Computed values

r²SCAN gives Pa2PoO7 in R-3m a conduction-band effective mass of 11.00 m₀. HSE predicts that Sr₆Ni₅O₁₅ in R32 has a theoretical min. direct gap of 2.39 eV. r²SCAN+U+rVV10 gives Na₂CeTiCl₈ in P2/m a minimum Ti–Cl interatomic distance of 2.37 Å, a minimum Ce–Cl interatomic distance of 2.69 Å and a minimum Na–Cl interatomic distance of 2.71 Å. r²SCAN predicts that Rb₂Ti(IO₃)₆ in R-3 (calculated at 300 K) has a κ_lat (a axis) of 1.1 W/mK, a phonon thermal conductivity along b of 1.1 W/mK and a c-axis phonon thermal conductivity kph of 1.2 W/mK. r²SCAN0 predicts that cubic TiBr₄ has a theoretical min. direct gap of 4.99 eV. r²SCAN+rVV10 with HSE06 band edges predicts that a Co-for-In substitution in In₂TeSe₂ in I4₁md has a number of unpaired spins in charge state -1 of 3. r²SCAN with HSE06 band edges gives O vacancy in Bi2WO6 in Pca21 (site 4a at 0.24 0.5 0.78, in the growth that favours it most) (remark: further charges may be stable) a formation energy E_f of the defect with charge +2 for a Fermi level at the top of the valence band of -4.03 eV, a formation energy E_f of the defect with charge +1 for a Fermi level at the top of the valence band of -1.04 eV and a formation energy E_f of the defect with charge 0 for a Fermi level at the top of the valence band of 1.51 eV. PET-OMat-S (machine-learned potential) predicts that Sc₃YAl₈ in P3m1 has a mean atomic volume of 18.8 Å3/atom. HSE06+D3(BJ) predicts that PdF₄ in Cmce (remark: doubtful) has a theoretical direct gap Eg,dir of 0.923 eV. r²SCAN+rVV10 predicts that NiAl(110) [Pm-3m] on an AlInAs₂(100) [P-4m2] [zincblende (110)] substrate has a shortest nearest-neighbor distance across the interface of 2.44 Å and a potential step due to the interface dipole of 0.48 eV. r²SCAN predicts that the (0 0 1) face of Sc₂Ni₃Ga₅ in Cmc2₁ (spin polarisation off) has a γ_surf of 1.52 J/m^2. HSE predicts that Nb3Sb3O13 in Cm has a high-frequency relative permittivity of 4.25, a refractive index n of 2.06, a Δn of 0.183, a sub-bandgap reflectance of 0.120 and an electronic polarizability αe of 36.6 Å³ per formula unit. r²SCAN predicts that Nb₁₀Ge₆C in P-31m has an imaginary part of the dielectric constant due to interband transitions at 3 eV of 15 and an imaginary part of the dielectric constant due to interband transitions at 5 eV of 13. r²SCAN gives BaSbF₇ in P-1 a C45 of 0.2 GPa, a C46 of 0.6 GPa and a C56 of 2.6 GPa. r²SCAN gives Nb2Fe5AlB2 in P4/mbm a theoretical electronic band gap of 0.00 eV. r²SCAN predicts that ScSb₃S₆ in P2₁/m has a theoretical min. direct gap of 1.41 eV. r²SCAN predicts that KBe₄As₂P in C2/m has a mean atomic volume of 16.7 Å3/atom. r²SCAN+rVV10 predicts that AgZn₂InTe₄ in I-42m has a rigidity modulus of 18.4 GPa, a Young modulus of 49.1 GPa, a Poisson coefficient of 0.33, a density of 5.85 g cm⁻³, a bulk modulus −V(∂P/∂V) of 48.4 GPa and a universal anisotropic index of 0.78. r²SCAN gives ScGaAlN₃ in Imm2 a mean atomic volume of 9.7 Å3/atom. PBEsol+U gives PbNb₂O₆ in C2/m a mean atomic volume of 14.7 Å3/atom. Measurements on PbNb2O6 (R3m) find a volume of 13.62 Å³/atom (diffraction). r²SCAN gives SrMg₂Ag in Cmcm a relative increase in electrical resistivity with temperature at 300 K of 0.36 % per K, an electrical resistivity at 77 K of 2.8 μΩ cm, a 8 nm wire resistivity at 300 K along the best of three axes of 26 μΩ cm, a current-weighted electron mean free path at 300 K of 12 nm, a Drude lifetime τD at T = 300 K of 15 fs and an electronic contribution to the thermal conductivity at 300 K (Wiedemann–Franz law) of 46 W/mK. r²SCAN+rVV10 predicts that the (0 1 0) face of BaPd₂Se₄ in P2₁/m (outermost layer a half layer of PdSe₂, subsurface BaPdSe₂) has a surface relaxation Δz of the outer Pd atoms (relative to the slab center, outward positive) of -1.32 Å. PBE0 gives a Sr-for-Zr substitution paired with a La-for-Zr substitution in monoclinic ZrO₂ (remark: the host may rearrange around La_Zr–Sr_Zr(0); the host may rearrange around La_Zr–Sr_Zr(-1)) an acceptor level (-/0) above Ev of 1.20 eV. r²SCAN shifted to the HSE06 gap gives LiVCoAl in F-43m a long-wavelength limit of the optical refractive index n∞ of 5.36, a high-frequency relative permittivity of 28.7, a refractive index n (λ = 589 nm) of 4.69, a direct optical absorption onset E_onset at 1 μm⁻¹ of 1.31 eV, a theoretical E_onset − Eg of 0.35 eV and a direct optical absorption onset E_onset at 10 μm⁻¹ of 1.41 eV. r²SCAN gives TaRh₆In₅ in Cmmm an average energy of a set of vacancies of 0.76 eV. r²SCAN+SOC gives C₁₇H₁₈FeO in P1 a r²SCAN bandgap including SOC of 1.89 eV. r²SCAN+rVV10 gives the (0 1 0) face of Sr₆CoAl₂Ta₃O₁₈ in Immm (spin polarisation off) a γ_surf of 1.77 J/m^2. r²SCAN+U+rVV10 gives CaCuCl₄ in P2₁/c an electric field gradient (EFG) Vzz at calcium nuclei of -2.25 ×10²¹ V/m², a Ca quadrupolar asymmetry parameter ηQ of 0.65, a magnitude of e²qQ/h at the Ca site of 2.22 MHz, a highest Ca NQR frequency of 0.454 MHz, an electric field gradient (EFG) Vzz at copper nuclei of -14.3 ×10²¹ V/m² and a Cu quadrupolar asymmetry parameter ηQ of 0.14. r²SCAN+rVV10 predicts that KMnAs in P4/nmm has a single-axis rms displacement u_rms (K, 298 K) of 0.125 Å, a single-axis rms displacement u_rms (Mn, 298 K) of 0.099 Å and a single-axis rms displacement u_rms (As, 298 K) of 0.096 Å. r²SCAN predicts that Sc₂ZnIn in P4/mmm has an ωp of 3.32 eV, a root mean square (RMS) electron velocity on the Fermi surface of 3.32 ×10⁵ m/s, a ρλ of 17.7 ×10⁻¹⁶ Ω m², a lowest Drude plasma frequency of 2.99 eV, a plasma frequency along the direction where it is highest of 3.47 eV and a ρλ product along the best axis of 16.9 ×10⁻¹⁶ Ω m². r²SCAN+U predicts that Sr2Ni(BO3)2 in C2/m has a F_vib including zero-point energy at 50 K of 86 meV per atom, a F_vib including zero-point energy at 100 K of 85 meV per atom, a F_vib including zero-point energy at 200 K of 76 meV per atom, a F_vib including zero-point energy at 298 K of 61 meV per atom, a F_vib including zero-point energy at 600 K of -20 meV per atom and a F_vib including zero-point energy at 1000 K of -178 meV per atom. PBEsol+DMFT gives Pt3PdTe8 in R-3m a largest lasting magnetic moment of any d shell in the paramagnetic regime of 0.035 μB, a max. instantaneous d moment of 0.826 μB and a mass enhancement factor of 1.007.